Formula; Space group; System; Method; Result; observed
Pt4Sr2Ge3As; P-4m2; -; r²SCAN; volume 19.8 Å³/atom; -
H-LaBO3; P2_1/m; chlorine substitutional on oxygen (Cl_O), 2e (0.83, 0.25, 0.88); r2SCAN with HSE06 band edges; "ZPL position for hole capture by a center of charge 0 4.39 eV; E_rel (h⁺ capture at q = 0) 2.28 eV; average phonon energy for hole capture in charge state 0 77 meV; lower limit of the Huang-Rhys parameter for hole capture at q = 0 29.6; photoluminescence peak energy for radiative recombination of a valence-band hole with the defect in charge state 0 2.11 eV"; -
AlInSc4N2; P-6m2; -; r²SCAN; ρ × λ (worst axis) 137 ×10⁻¹⁶ Ω m²; -
Mg2Ho; Fd-3m; -; GGA-PBEsol; E_form 0.01 eV per atom; -
CoW2B2; Immm; -; r²SCAN; "ρ_calc 14.65 g cm⁻³; energy relative to competing phases -17 meV per atom; E_coh per atom 7.03 eV per atom; DOS at the Fermi level 0.47 per eV per atom"; -
Sc4C3; I-43d; -; r²SCAN; lattice thermal conductivity along [001] at 300 K obtained by solving the BTE with r2SCAN force constants 10.60 W/m·K; -
KAuS; C2/m; -; r2SCAN+rVV10; volume 29.0 Å³/atom; KAuS (Cmcm): volume 26.89 Å³/atom (diffraction)
Ga5Sc3O12; Ia-3d; gallium-on-scandium antisite defect (Ga_Sc); r2SCAN with HSE06 band edges; "unpaired-spin count for q = +4 0.00; unpaired-spin count for q = +2 0.00; unpaired-spin count for q = +1 1; unpaired-spin count for q = 0 0.00; unpaired-spin count for q = -2 0.00"; -
MgPd3Zn2; P4/mmm; -; r²SCAN; "lightness (L*) 80; colour parameter a* 2; colour coordinate b* 6; C* (CIELAB color) 7"; -
LiTl(CO3)2; R-3; -; r²SCAN; conduction-band effective mass 1.00 m_e; -
Ga5Ag3Sr2; Ibam; -; r²SCAN; "average volume of strontium atoms by Bader partitioning 19.5 Å^3; average volume of silver atoms by Bader partitioning 24.1 Å^3; average volume of gallium atoms by Bader partitioning 20.8 Å^3"; -
HfRb2O3; Pnma; -; r²SCAN; E_form -2.70 eV per atom; -